formula; space group; case; theory; result; experiment
Ag2Au; Cmcm; -; r²SCAN; "λ_dip (reflectance) 420 nm; reflectance R(λ_dip) 37 %"; -
D023 MnPd₃; I4/mmm; temp. 600 K; r²SCAN; "cubic force at classical thermal amplitudes (% of harmonic) 25; Γ_4ph as a percentage of Γ_total for heat-carrying phonons 13; percent of lattice heat conduction due to interband phonon tunneling 16"; -
C₁₄H₁₈MgO₆; P2₁/c; -; r²SCAN+rVV10; "mean Mg Bader volume 4.6 Å³; mean H Bader volume 6.3 Å³; mean C Bader volume 8.7 Å³; mean O Bader volume 15.9 Å³"; -
ScSn₂Zn₂; Cmcm; -; r²SCAN; "orbital-resolved DOS at EF for Sc 3d (eV⁻¹ per Sc atom) 0.49; orbital-resolved DOS at EF for Zn 3d (eV⁻¹ per Zn atom) 0.004; orbital-resolved DOS at EF for Sn 5s (eV⁻¹ per Sn atom) 0.035; orbital-resolved DOS at EF for Sn 5p (eV⁻¹ per Sn atom) 0.20"; -
ZnSn2O5; Cmcm; -; SevenNet-l3i5 (machine-learned potential); volume 13.7 A^3/atom; -
AgIrLa₃; Pnma; -; r²SCAN; worst-axis ρ0λ 40.5 ×10⁻¹⁶ Ω m²; -
P6₃/mmc BN(0001) on top of P4̄m2 InGaAs₂(100) [zincblende (110)]; -; -; r²SCAN+rVV10; "interface separation energy 0.27 J/m2; shortest interatomic distance across the interface 3.38 Å; dipole-induced potential shift at the interface -0.31 eV"; -
Rb2GeF6; Cc; -; r²SCAN; net magnetic moment μ 0.00 μB/atom; -
copper diselenide (CuSe₂); P1; -; r²SCAN+rVV10; formation enthalpy 0.00 eV/atom; CuSe2 (Pnnm): formation enthalpy -43.1 kJ/mol (at 298 K, by calorimetry)
Pd₃Ru₃V₂; Pmmm; -; r²SCAN; formation enthalpy -0.12 eV/atom; -
wurtzite gallium nitride; -; zinc-iron pair (Zn_Ga–Fe_Ga); r²SCAN; (0/-1) CTL above the VBM 0.61 eV; -
Ni₄Rh₂Zn; C2/m; -; r²SCAN+SOC; spin-only magnetisation 0.61 T; -
Mo₃Rh; Immm; -; LDA; "D(E) averaged from about 0.2 eV below to about 0.2 eV above EF 0.952 states/eV per atom; mean carrier speed at the Fermi energy 3.831 10⁵ m/s"; -
N₇Ru₂Sr₅; P1̄; -; r²SCAN; "energy above the hull (EAH) 0.0 meV per atom; energy of cohesion 4.58 eV/atom; mass per unit volume 5.06 g/cc"; -
Ga₃O₇P; R3m; gallium vacancy diffusion, ion charge: 3, path: the easiest; r²SCAN on a learned potential's paths; migration energy 0.72 eV; -
C10H9BrN2O3; P-1; -; r²SCAN+SOC; "spin splitting of the valence band 0.00 meV; valence-band spin-splitting constant 0.00 eV Å; magnitude of the conduction-band spin splitting 0.00 meV; spin-splitting strength α in the conduction band 0.00 eV Å"; -
N₂TiZr; C2; ε_biax = -1.5% in the (010) plane; PET-MAD-S 1.6 (machine-learned potential); volume 10.7 A^3/atom; -
As₄CaGa₂Sn; I4̄2m; -; Slack's formula on r²SCAN+rVV10's elastic constants; phonon thermal conductivity at T = 300 K (Slack model) 0.6 W/m·K; -
GaHf₃MnSb₂Zr₂; Amm2; AFM, alternating (001) planes; HSE06; computed VBM–CBM gap 0.00 eV; -
Ca₃Zn₄Zr; P4/mmm; -; r²SCAN; DOS at the Fermi level 0.57 per eV per atom; -
AuPtW; P4/nmm; (101) surface, d_slab = 8.1 Å; vdW-DF-cx; D(E) averaged from about 0.2 eV below to about 0.2 eV above EF 0.634 states/eV per atom; -
BaPdTe; P6̄m2; -; r²SCAN+rVV10; formation enthalpy -1.36 eV/atom; -
Ga₃MoO₆; R3̄; -; r²SCAN+U; computed VBM–CBM gap 2.70 eV; -
In₂S₂Se₂Sr; Cccm; -; r²SCAN+rVV10; computed VBM–CBM gap 2.40 eV; -
S₄SeSn; P2/m; -; rVV10; computed Eg^dir 1.321 eV; -
P6₃/mmc NiAs(101̄1) on top of Immm Rb₂PtS₂(011); -; -; r²SCAN+rVV10; "shortest interatomic distance across the interface 2.23 Å; dipole-induced potential shift at the interface 2.83 eV"; -
CrNi₁₄Ta; P4/mmm; -; r²SCAN; "orbital-resolved DOS at EF for Ta 5d (eV⁻¹ per Ta atom) 0.29; orbital-resolved DOS at EF for Cr 3d (eV⁻¹ per Cr atom) 1.23; orbital-resolved DOS at EF for Ni 3d (eV⁻¹ per Ni atom) 1.19"; -
Ba₂Bi₃LiPd₄; P4̄m2; -; r²SCAN+rVV10; "hyperbolic bandwidth 0.00 eV; interband ε2 averaged over 800–2500 nm 25"; -
CuGa2O4; I41/amd; -; r²SCAN+U; "unsigned quadrupole coupling constant (QCC) of Ga 9.58 MHz; highest ν_NQR(Ga) 5.17 MHz; zz component of the O electric-field-gradient tensor in its principal axis system 2.28 ×10²¹ V/m²; η of the EFG at O 0.71; unsigned quadrupole coupling constant (QCC) of O 1.41 MHz; highest ν_NQR(O) 0.392 MHz"; -
Br₈CrLi₅; Cmmm; -; r²SCAN+U; "vibrational Helmholtz energy A_vib at 50 K 28 meV per atom; vibrational Helmholtz energy A_vib at 100 K 23 meV per atom; vibrational Helmholtz energy A_vib at 200 K 0.0 meV per atom; vibrational Helmholtz energy A_vib at 298 K -33 meV per atom; vibrational Helmholtz energy A_vib at 600 K -178 meV per atom; vibrational Helmholtz energy A_vib at 1000 K -430 meV per atom"; -
Ag₄BaMg₆; P6̄m2; -; r²SCAN; volume 22.8 A^3/atom; -
CoGa₂La; Cmmm; -; r²SCAN; "C11 155 GPa; C12 51.3 GPa; C13 41.4 GPa; C22 160 GPa; C23 63.1 GPa; C33 135 GPa"; -